Computed values

Compound, Symmetry, Case, Method, Remark, Result, lab value
ScFeRh4Ga2, "P4/mmm, #123", -, DFT (r2SCAN), -, Sc 3d orbital occupancy per atom 1.8; band center ε_3d − EF of occupied Sc states -3.11 eV; Fe 3d orbital occupancy per atom 6.4; band center ε_3d − EF of occupied Fe states -3.98 eV; Rh 4d orbital occupancy per atom 8.4; band center ε_4d − EF of occupied Rh states -3.03 eV, -
Mg4GaSn2, "I4/mmm, #139", -, DFT (r2SCAN), -, Ga 4s projected DOS at the Fermi level (states/eV per Ga atom) 0.031; Ga 4p projected DOS at the Fermi level (states/eV per Ga atom) 0.31; Sn 5s projected DOS at the Fermi level (states/eV per Sn atom) 0.044; Sn 5p projected DOS at the Fermi level (states/eV per Sn atom) 0.39, -
Ta5Fe, P4/mmm, -, DFT (r2SCAN), -, lowest optical-branch frequency at the BZ center (negative for an imaginary mode) 65.85 cm^-1, -
rutile TiO2, "P4_2/mnm, #136", "Ca diffusing interstitially, doubly positive", DFT (r2SCAN), The test that the top is a first-order saddle didn't settle, ΔEm ([0 0 1] direction) 1.29 eV; three-dimensional diffusion barrier (upper limit) 1.59 eV, -
Nb2RuB2, P4/mnc, -, DFT (r2SCAN), -, smallest boron–boron separation d_min 1.87 angstrom; first-neighbor distance r(Ru–B) 2.39 angstrom; first-neighbor distance r(Nb–B) 2.41 angstrom, -
Ba4GaO, P21/m, -, DFT (r2SCAN), -, modulus of rigidity 8 GPa; modulus of elasticity in tension 20 GPa, -
YPt2Zn2, "P2_1/m, #11", -, DFT (r2SCAN), -, calculated band gap Eg 0.00 eV, -
Zn3Al2, R-3m, -, DFT (r2SCAN), -, reflectance dip wavelength 560 nm; reflectance at the dip 78 %, -
La2O2Se(0001) (P-3m1) deposited on GeTe(111) (Fm-3m), -, -, r2SCAN+rVV10 with HSE06 band edges, -, valence band lineup (La2O2Se measured from GeTe) -2.03 eV; conduction band lineup (La2O2Se measured from GeTe) 0.952 eV, -
CaLaNi17, R3m, -, DFT (r2SCAN), -, Ca-site Vzz 1.17 ×10²¹ V/m²; EFG asymmetry parameter η at the Ca site 0.00; magnitude of CQ(Ca) 1.16 MHz; highest pure quadrupole resonance frequency of calcium 0.248 MHz; La-site Vzz 4.25 ×10²¹ V/m²; EFG asymmetry parameter η at the La site 0.00, -
Rh6Ge2Si, "P-62m, #189", -, DFT (r2SCAN), -, hyperbolic bandwidth 0.00 eV; average interband contribution to Im(ε) in the 800–2500 nm range 53, -
ZrV2C, "Cmcm, #63", -, DFT (r2SCAN), -, longest C bond length in the first coordination shell 2.617 angstrom, -
LiCu3Ru2O6, "C2/m, #12", -, r2SCAN shifted to the HSE06 gap, -, "b-axis refractive index at 589 nm 3.49; n (λ = 589 nm, E at 3° to a) 3.37; refractive index (589 nm, nearly ⊥ ab plane) 4.36", -
Pm-3m ZrRu(110) on P-4m2 AlInP2(112) [zincblende (110)], -, -, r2SCAN+rVV10, this method failed a lab check: work of separation, interface separation energy 2.85 J m⁻², -
columbite-type MgV2O6, "Pbcn, #60", vanadium antisite on the Mg site, hybrid DFT (HSE06), -, transition level ε(3+/2+) measured from the VBM 1.54 eV; transition level ε(3+/2+) measured down from the CBM 2.02 eV; transition level ε(2+/+) measured from the VBM 2.17 eV; transition level ε(2+/+) measured down from the CBM 1.39 eV; transition level ε(+/−) measured from the VBM 2.34 eV; transition level ε(+/−) measured down from the CBM 1.22 eV, -
Mn5CrO12, C2/m, -, r2SCAN+U+rVV10, -, Mn RMS displacement per axis at 0 K 0.036 angstrom; Cr RMS displacement per axis at 0 K 0.040 angstrom; O RMS displacement per axis at 0 K 0.051 angstrom, -
Ta2VSnSe8, "P3m1, #156", -, PET-OMat-S (machine-learned potential), doubtful: it includes the strain energy of another functional's geometry, formation energy from the elements -0.59 eV per atom, -
V2CrMn, "P4/mmm, #123", -, DFT (r2SCAN), -, plasma energy 5.13 eV; root-mean-square Fermi velocity 4.84 ×10⁵ m/s; electrical resistivity times electron MFP 10.3 ×10⁻¹⁶ Ω m²; plasma frequency along the direction where it is lowest 5.07 eV; largest intraband plasma frequency 5.26 eV; product of resistivity and electron mean free path along the most favourable axis 10.3 ×10⁻¹⁶ Ω m², -
YAgTe2, "P-42_1m, #113", "Zr at the Y position, under the most favorable growth conditions for the defect", r2SCAN+rVV10 with HSE06 band edges, -, formation energy in the +1 charge state with the Fermi level at the valence band maximum 0.23 eV; formation energy in the 0 charge state with the Fermi level at the valence band maximum 1.00 eV; formation energy in the -1 charge state with the Fermi level at the valence band maximum 2.38 eV, -
4H-SiC, "P6_3mc, #186", interstitial P atom, r2SCAN with HSE06 band edges, further charges may be stable, zero-phonon line energy E_ZPL for capture of a hole by the defect with charge -1 2.27 eV; lattice relaxation energy for hole capture by the -1 charge state 0.54 eV; average phonon energy for hole capture in charge state -1 76 meV; lower limit of the Huang-Rhys parameter for hole capture at q = -1 7.1; classical barrier ΔEb for non-radiative hole capture in the -1 charge state 1.41 eV; emission maximum assuming radiative hole capture by a center of charge -1 1.74 eV, -
Cu4SnP10, R3m, -, HSE06 with spin–orbit coupling, -, intrinsic Seebeck coefficient at 600 K with DOS scattering -797 μV/K; intrinsic Seebeck coefficient at 900 K with DOS scattering -556 μV/K, -
Zn3MnS4, "Pmn2_1, #31", -, DFT (r2SCAN), -, energy separation to the next valence band of the same spin 0.00 eV, -
Sc2RuPt, "P4/mmm, #123", -, hybrid DFT (HSE06), doubtful, average vF 6.821 10⁵ m/s, -
Hf5Ge3, P63/mcm, -, DFT (r2SCAN), -, pressure coefficient dω/dp of the highest optical phonon 3.0 cm-1/GPa; mode Grüneisen parameter γ(ω_max) 1.64; lowest Grüneisen parameter among modes from 50 cm-1 upward 0.6; K 140 GPa, -
B1 AlN, -, "Al self-interstitial, under the most favorable growth conditions for the defect", r2SCAN with HSE06 band edges, further charges may be stable, formation energy in the +3 charge state with the Fermi level at the valence band maximum 2.90 eV; formation energy in the +2 charge state with the Fermi level at the valence band maximum 5.98 eV; formation energy in the +1 charge state with the Fermi level at the valence band maximum 10.06 eV; formation energy in the 0 charge state with the Fermi level at the valence band maximum 15.26 eV; formation energy in the -1 charge state with the Fermi level at the valence band maximum 20.34 eV; formation energy in the -2 charge state with the Fermi level at the valence band maximum 26.29 eV, -
CuAl8, "I4/mmm, #139", -, DFT (r2SCAN), -, density ρ 3.36 g cm⁻³; E_compound − E_competing phases 54 meV/atom; crystal binding energy relative to isolated atoms 3.64 eV per atom; DOS at the Fermi level 0.34 per eV per atom, -
Ag2TeSe2, "C2/m, #12", -, r2SCAN+rVV10, -, C46 -10.1 GPa, -
D022 TaPd3, -, -, revPBE, -, average volume per atom 15.8 Å3/atom, volume 15.01 Å³/atom (diffraction)
lanthanum orthoferrite (LaFeO3), -, -, HSE06+D3, -, calculated band gap Eg 3.64 eV, -
DyTmAg2Se4, "Cmm2, #35", -, DFT (r2SCAN), 4f levels left out, calculated direct gap Eg^dir 1.37 eV, -
ZrSnSe3S, "Pmn2_1, #31", -, r2SCAN+rVV10, -, plasma energy 0.76 eV; root-mean-square Fermi velocity 2.34 ×10⁵ m/s; electrical resistivity times electron MFP 214 ×10⁻¹⁶ Ω m²; plasma frequency along the direction where it is lowest 0.32 eV; largest intraband plasma frequency 0.98 eV; product of resistivity and electron mean free path along the most favourable axis 128 ×10⁻¹⁶ Ω m², -
C8H4Cl2CuN2S4, "C2/m, #12", -, r2SCAN+rVV10, -, local magnetic moment on Cu 0.55 Bohr magnetons; local magnetic moment on N 0.05 Bohr magnetons, -